DFT results

PBEsol, harmonic run on fluorite-type CoF2 finished: largest imaginary phonon frequency from PBEsol (shown as negative, 0 if none) = 0 cm⁻¹, highest phonon frequency calculated with PBEsol = 456 cm⁻¹, mean vibrational frequency calculated with the PBEsol functional = 263 cm⁻¹, ratio of upper to lower edge frequency of the lowest phonon band gap (PBEsol, 1 if no gap) = 1, phonon zero-point energy (ZPE) with the PBEsol functional = 48.9 meV per atom, S_vib (298 K, PBEsol) = 69.9 J/(mol K) [expt.: CoF2 (P42/mnm): standard entropy 82.4 J/(mol K) (298 K)]
PBEsol, quasi-harmonic to first order, at constant pressure, with the electrons' part, if any run on tetragonal MgPd5As (P4/mmm) finished: isobaric heat capacity C_p at room temperature (PBEsol) = 170.1 J/(mol K)
r2SCAN+rVV10, harmonic run on monoclinic HgAu2Se2 (C2/m) finished: high-to-low edge ratio of the lowest-lying vibrational band gap at the r2SCAN level (1 if no gap opens) = 1.47, vibrational zero-point energy at the r²SCAN level = 21.0 meV per atom, DFT (r2SCAN) vibrational entropy at T = 298 K = 246.0 J/(mol K)
PBEsol, quasi-harmonic to first order, at constant pressure, with the electrons' part, if any run on cubic Ba3AsI3 (I4132) finished: isobaric heat capacity C_p at room temperature (PBEsol) = 174.3 J/(mol K)
r2SCAN, harmonic run on NaLi2Cl3 (Cmc21) finished: high-to-low edge ratio of the lowest-lying vibrational band gap at the r2SCAN level (1 if no gap opens) = 1.07, vibrational zero-point energy at the r²SCAN level = 37.5 meV per atom, DFT (r2SCAN) vibrational entropy at T = 298 K = 193.8 J/(mol K), constant-volume heat capacity at 298 K (r2SCAN, harmonic approximation) = 135.6 J/(mol K)
PET-OMat, harmonic (on a structure that the potential relaxed and DFT didn't) run on Rb2MnBr5 (P4/mmm) finished: upper edge divided by lower edge of the lowest-frequency gap in the phonon spectrum computed with a machine-learning force field (1 without a gap) = 1.23, ZPE (MLIP) = 15.6 meV per atom, harmonic lattice entropy at 298 K from ML force field phonons = 430.4 J/(mol K), harmonic vibrational heat capacity at T = 298 K using a machine-learning force field (MLFF) = 195.2 J/(mol K)
PBEsol, harmonic run on orthorhombic ThSn2 (Cmcm) finished: highest phonon frequency calculated with PBEsol = 159 cm⁻¹, largest imaginary phonon frequency from PBEsol (shown as negative, 0 if none) = 0 cm⁻¹, lowest zone-centre optic phonon wavenumber calculated with PBEsol (negative when imaginary) = 65 cm⁻¹, harmonic C_v(298 K) from PBEsol = 73.2 J/(mol K), phonon band centre of the Sn sublattice (DFT-PBEsol) = 106 cm⁻¹, DFT-PBEsol per-axis ⟨u²⟩^(1/2) of Sn at T = 298 K = 0.090 angstrom
PET-OMAD, harmonic (on a structure that the potential relaxed and DFT didn't) run on orthorhombic Cs2CuSb (Cmcm), element: Cu finished: upper edge divided by lower edge of the lowest-frequency gap in the phonon spectrum computed with a machine-learning force field (1 without a gap) = 1.46, ZPE (MLIP) = 14.2 meV per atom, harmonic lattice entropy at 298 K from ML force field phonons = 220.4 J/(mol K), harmonic vibrational heat capacity at T = 298 K using a machine-learning force field (MLFF) = 98.0 J/(mol K), average vibrational frequency of Cu from a machine-learning potential = 105 cm⁻¹, √⟨u²⟩ per Cartesian direction for Cu at T = 298 K (machine-learned force field) = 0.219 angstrom
PBEsol run on hexagonal close-packed Na (remark: doubtful) finished: direction-averaged CLTE at room temperature = 55.10 ppm/K, linear thermal expansion coefficient perpendicular to the c axis at room temperature = 42.40 ppm/K, c-axis coefficient of thermal expansion (CTE) at room temperature = 80.52 ppm/K, average Grüneisen parameter at room temperature = 1.124, molar heat capacity at constant pressure and 300 K = 26.25 J/(mol K), absolute entropy at 298.15 K = 48.19 J/(mol K) [expt.: Na (Im-3m): linear thermal expansion coefficient 71 10⁻⁶/K, heat capacity 28.3 J/(mol K) (298 K), standard entropy 51.2 J/(mol K) (298 K); Na (bcc, Im-3m): linear thermal expansion coefficient 72 10⁻⁶/K (298 K), Grüneisen parameter 1.25; Na (phase not stated): linear thermal expansion coefficient 71 10⁻⁶/K (mean, mostly over 0-100 C)]
PBEsol, quasi-harmonic to first order, at constant pressure, with the electrons' part, if any run on triclinic Ga3Al2SiSb4 (P1) finished: isobaric heat capacity C_p at room temperature (PBEsol) = 235 J/(mol K)
PBEsol with the coupling to phonons run on alpha-WP2 finished: linear specific heat coefficient = 2.34 mJ/(mol K²) [expt.: WP2 (Cmc21): Sommerfeld coefficient 1.5 mJ/(mol K²) (at low temperatures, by heat capacity, on single crystals)]
PET-OMat, quasi-harmonic to first order, at constant pressure, on a structure that the potential relaxed and DFT didn't run on YbAuHg (P-62m) finished: heat capacity at constant pressure at 300 K by a learned potential = 77.4 J/(mol K)
PET-OMAD, anharmonic (SCPH), on a structure that the potential relaxed and DFT didn't run on orthorhombic NaCdSb (Pnma), temperature: 600 finished: vibrational entropy at 600 K by SCPH in a learned potential = 186.9 J/(mol K), onset temperature of phonon stability (SCPH, ML potential) = 0.0 K
r2SCAN, harmonic run on CaScTcH6 (F-43m) finished: high-to-low edge ratio of the lowest-lying vibrational band gap at the r2SCAN level (1 if no gap opens) = 1.27, vibrational zero-point energy at the r²SCAN level = 137.2 meV per atom, DFT (r2SCAN) vibrational entropy at T = 298 K = 117.0 J/(mol K), constant-volume heat capacity at 298 K (r2SCAN, harmonic approximation) = 117.0 J/(mol K)
PBEsol, harmonic run on orthorhombic CsCaLaTe3 (Cmcm), element: Cs finished: ratio of upper to lower edge frequency of the lowest phonon band gap (PBEsol, 1 if no gap) = 1.32, phonon zero-point energy (ZPE) with the PBEsol functional = 17.0 meV per atom, S_vib (298 K, PBEsol) = 308.4 J/(mol K), phonon band centre of the Cs sublattice (DFT-PBEsol) = 39 cm⁻¹, Cs-sublattice mean force constant with the PBEsol functional = 14 N/m, DFT-PBEsol per-axis ⟨u²⟩^(1/2) of Cs at T = 0 K = 0.0626 angstrom
PET-OMAD-S (machine-learned potential) run on sphalerite (ZnS) finished: direction-averaged CLTE at room temperature = 6.300 ppm/K, average Grüneisen parameter at room temperature = 0.738, molar heat capacity at constant pressure and 300 K = 45.22 J/(mol K), absolute entropy at 298.15 K = 58.84 J/(mol K) [expt.: linear thermal expansion coefficient 6.3 10⁻⁶/K (cubic, polycrystal, CVD, hot isostatically pressed, multispectral grade), Grüneisen parameter -0.14 (zincblende, low-temperature limit, from thermal expansion), heat capacity 46.02 J/(mol K) (sphalerite, 298 K), standard entropy 57.7 J/(mol K) (298 K, more stable of two crystalline forms)]